Calculations on cubic titanium carbide (TiC) (at p = 6 GPa) with PET-OMAD-S (machine-learned potential) yield an average linear CTE at 300 K of 3.140 10⁻⁶/K, a Grüneisen γ(300 K) of 0.930, a C_p at 300 K of 34.38 J/(mol K) and an entropy (298.15 K) of 25.40 J/(mol K). Experiment gives TiC (B1, Fm-3m) at ambient pressure a standard entropy of 24.3 J/(mol K) (298 K). Experiment gives TiC (Fm-3m) at ambient pressure a linear thermal expansion coefficient of 7.4 10⁻⁶/K (mean value) and a heat capacity of 8 cal/(mol K) (298 K). With GGA-PBEsol, we obtain for rock-salt zirconium carbide (ZrC) (space group Fm3̄m) an average linear CTE at 300 K of 5.399 10⁻⁶/K, a Grüneisen γ(300 K) of 1.562, a C_p at 300 K of 37.94 J/(mol K) and an entropy (298.15 K) of 33.06 J/(mol K). Experiment gives it a linear thermal expansion coefficient of 6.82 10⁻⁶/K, a heat capacity of 37.9 J/(mol K) (298 K) and a standard entropy of 33.3 J/(mol K) (298 K).